DFT results

According to a learned potential, quasi-harmonic to first order, on a structure that the potential relaxed and DFT didn't, VFe2Sb3O12 in I41md, No. 109 has an αL (directional avg., 300 K, ML potential) of 4.0 ppm/K, an average coefficient of linear thermal expansion between 300 and 1000 K from a machine-learned interatomic potential of 5.4 ppm/K, a Grüneisen parameter γ at 300 K (MLIP) of 0.93, a thermal pressure coefficient αK_T at 300 K (MLIP) of 2.54 MPa/K, an axial thermal expansivity along a at T = 300 K using a machine-learned force field of 4.1 ppm/K and an αb (300 K, MLIP) of 4.1 ppm/K.
Measurements on KBeH3 (P21/c) find a volume of 16.82 Å³/atom (diffraction). According to r2SCAN meta-GGA, KBeH3 in R3m has an average volume per atom of 14.2 Å^3/atom.
According to r²SCAN+rVV10, WSi4ON6 in P-6m2 has a net magnetization of 0.00 μB/atom.
When CdS (P63mc) is measured, the bulk modulus is 62 GPa. At the DFT (PBEsol) level, zincblende CdS in F-43m, No. 216 shows a B0 of 60 GPa.
According to r²SCAN, averaged at 300 K, TaBa2N3 in C2/c, No. 15 has an average hole effective mass of 3.26 m₀.
According to r2SCAN meta-GGA, W2Pa2O11 in C2/m, No. 12 has a heat of formation of -2.99 eV per atom.
At the r2SCAN meta-GGA level, Ca2BaP2 in P-3m1, No. 164 shows a calculated band-gap energy of 1.81 eV.
At the HSE06+D3 level, CoO(OH) in R3m shows a calculated band-gap energy of 4.13 eV.
According to DFT (PBE), Ru2Ge3 in I4/mmm, No. 139 has a net magnetization of 0.21 μB/atom.
In experiments on SrB2O4 (Pbcn), the volume is 12.26 Å³/atom (293 K, diffraction). According to r2SCAN meta-GGA, SrB2O4 in P21/c, No. 14 has an average volume per atom of 10.1 Å^3/atom.
Experiment gives CaS (Fm-3m) at ambient pressure a highest zone-centre phonon of 229 cm⁻¹ (single crystal, infrared reflection). At the PET-OMAD-S (machine-learned potential) level, rocksalt CaS in Fm-3m, No. 225 (at a pressure of 1 GPa) (remark: without LO-TO splitting) shows a highest Γ-point phonon frequency of 237 1/cm.
At the DFT (PBEsol) level, AgMo3 in Pm-3m, No. 221 shows a near-Fermi-level density of states (DOS, window half-width ≈ 0.2 eV) of 0.606 states/eV per atom, an average Fermi velocity of 6.322 10⁵ m/s, a Voigt–Reuss–Hill shear modulus of 97.35 GPa, a Hill-averaged Young's modulus of 257.9 GPa, a C11 of 303.9 GPa and a C12 of 215.2 GPa.
According to PBEsol+DMFT at 600 K with a fixed double counting, NiCoH2 in R-3m, No. 166 (double counting: fixed, kelvin: 600) has a smaller of the magnetic-ion shares of the valence and conduction band edge states in DMFT, taken as 0 when no gap exists or a wide band sets it of 0.0 % and a mean long-time local moment on cobalt in dynamical mean-field theory of 0.6 Bohr magnetons.
At the DFT (PBE) level, L12 Pt3Pd (remark: doubtful: the average over energy may be far from the value at the Fermi level itself, and can even change the other way) shows a near-Fermi-level density of states (DOS, window half-width ≈ 0.4 eV) of 1.519 states/eV per atom.
At the r²SCAN+rVV10 level, RbCuSb2Te4 in R3m shows an average volume per atom of 32.4 Å^3/atom.
When LaSe (Fm-3m) is measured, the volume is 27.65 Å³/atom (diffraction). According to DFT-LDA, rock-salt LaSe in Fm-3m has an average volume per atom of 26.7 Å^3/atom.
At the HSE06 hybrid DFT level, In4RbIBr4 in P4, No. 75 shows a calculated Eg (direct) of 2.38 eV.
At the HSE06 hybrid DFT level, TaSrKO4 in P3m1, No. 156 shows a heat of formation of -2.71 eV per atom.
At the r2SCAN meta-GGA level, TlSr in Fd-3m, No. 227 (non-spin-polarized) shows a crystallographic density Dx of 7.07 g/cc, an E_coh per atom of 2.12 eV per atom and a DOS(EF) of 0.532 per eV per atom.
At the isotropic Eliashberg theory in r²SCAN level, Sc4Se3S in R-3m shows a superconducting critical temperature Tc from the isotropic Eliashberg equations of 3.0 K.
According to r2SCAN meta-GGA, RhBaO3 in R-3c, No. 167 has a crystallographic density Dx of 7.37 g/cc, an E_compound − E_competing phases of 100 meV atom⁻¹, an E_coh per atom of 4.96 eV per atom and a DOS(EF) of 0.59 per eV per atom.
According to r²SCAN+rVV10, Ni3Ag2Ge in P-3 has a crystallographic density Dx of 9.73 g/cc, an E_compound − E_competing phases of 138 meV atom⁻¹, an E_coh per atom of 4.23 eV per atom and a DOS(EF) of 0.64 per eV per atom.
At the DFT (PBE) level, K3Fe2O7P in P1, No. 1 shows a calculated Eg (direct) of 1.70 eV.
At the DFT (PBEsol) level, LiBC in P63/mmc, No. 194 (-0.5% strain applied along the [1-100] axis) shows a B0 of 159 GPa.